Calculated properties

SevenNet-0 (machine-learned potential) gives IrRh₂Zn (No. 119) a lowest optical phonon at the zone centre (negative if imaginary) of 110.4 cm⁻¹.
DFT-HSE06 predicts that Ca_Ga–Vac_Ga in monoclinic gallia (remark: Ca_Ga–v_Ga(+3) can rearrange into a lower defect; the host may rearrange around Ca_Ga–v_Ga(+3); Ca_Ga–v_Ga(0) can rearrange into a lower defect; Ca_Ga–v_Ga can rearrange into a lower defect) has a transition level above valence band (+3/0) of 0.50 eV and a transition level below conduction band (+3/0) of 3.69 eV.
DFT-r2SCAN predicts that Cu2RhGe (Fmmm) has a nearest neighbours (Cu–Ge) of 2.49 Å, a nearest neighbours (Rh–Ge) of 2.50 Å and a nearest neighbours (Cu–Cu) of 2.55 Å.
r2SCAN with spin–orbit coupling gives alpha-Na2PtO3 (C2/c) a undoped Seebeck coefficient (900 K) of -262 μV/K.
r2SCAN+U gives O₉PbV₄ (No. 85) a bulk modulus of 50 GPa.
MACE-MPA-0+D3(BJ) (machine-learned potential) predicts that Br₄Sb₄SeTe₃ (No. 156) has a formation energy of -0.49 eV per atom.
r2SCAN+rVV10 gives Ca₂Se₆Y₃ (No. 12) a field gradient Vzz (Ca) of -0.15 ×10²¹ V/m², a field gradient's asymmetry (Ca) of 0.25, a quadrupole coupling size (Ca) of 0.149 MHz and a highest NQR line (Ca) of 0.032 MHz.
DFT-HSE06 predicts that L12 Mn₃Pt has a volume of 16.2 Å³ per atom. In experiments on Mn3Pt (Pm-3m), the volume is 14.08 Å³/atom (diffraction).